Computed values

rhombohedral Pa2O4Se (R-3m, no. 166) was studied in r2SCAN, where its volume equals 14.3 Å³/atom. In experiments on Tc (P63/mmc), the volume is 14.30 Å³/atom (diffraction). Tc (P-3m1) was studied in LDA, where its volume equals 13.8 Å³/atom. Within r2SCAN+rVV10, Pt2AgH (P-3m1) is found to have a volume of 12.4 Å³/atom. tetragonal CaRuCuAs2 (P4/nmm, no. 129) was studied in r2SCAN+rVV10, where its volume equals 17.4 Å³/atom. Measurements on BP (F-43m) find a volume of 11.68 Å³/atom (diffraction). Within PBE, BP (Fm-3m) is found to have a volume of 10.1 Å³/atom. Ba2CaH6 (P-62m) was studied in r2SCAN, where its volume equals 15.7 Å³/atom. Measurements on CaBr2 (Pnnm) find a volume of 32.74 Å³/atom (diffraction). trigonal CaBr2 (P-3m1, no. 164) was studied in r2SCAN+rVV10, where its volume equals 32.1 Å³/atom. Within r2SCAN+rVV10, tetragonal CdAs2 (I4122, no. 98) is found to have a volume of 24.9 Å³/atom.